Experiment gives Ba3Si2B6O16 (P-1) a volume of 11.49 Å³/atom (298 K, diffraction). At the r2SCAN meta-GGA level, Ba3Si2B6O16 (#2) shows a volume of 11.5 Å³ per atom. At the r2SCAN meta-GGA level, GaB4AsP3Sb (#1) shows a volume of 14.7 Å³ per atom. At the r2SCAN meta-GGA level, indium niobium chloride (In2Nb3Cl9) (#12) shows a volume of 26.2 Å³ per atom. At the PET-OMat-S (machine-learned potential) level, NaCa3Zn2 intermetallic (#99) shows a volume of 30.0 Å³ per atom. According to r2SCAN meta-GGA, YScRh2 intermetallic (#123) has a volume of 18.2 Å³ per atom. According to LAK, hafnium aluminum germanide (HfAlGe) (#63) has a volume of 18.1 Å³ per atom. According to DFT (PBEsol), Ag2CdSnTeS2Se (#8) (-1.2% uniaxial strain along [010]) has a volume of 26.5 Å³ per atom. At the DFT (PBEsol) level, yttrium scandium gallium nitride (YSc2GaN4) (#160) shows a volume of 11.5 Å³ per atom. According to DFT (PBEsol), LiHg2AlSe4 (I-4) (+2% biaxial strain in the (110) plane) has a volume of 26.1 Å³ per atom. At the r2SCAN meta-GGA level, sodium gold silicide (Na2Au2Si) (#15) shows a volume of 21.4 Å³ per atom. According to HSE06 hybrid DFT, sodium zinc gallium oxide (NaZn2GaO4) (#121) has a volume of 12.4 Å³ per atom. When SrSeO4 (P21/c) is measured, the volume is 14.52 Å³/atom (diffraction). According to r2SCAN meta-GGA, SrSeO4 (I41/a) has a volume of 13.9 Å³ per atom.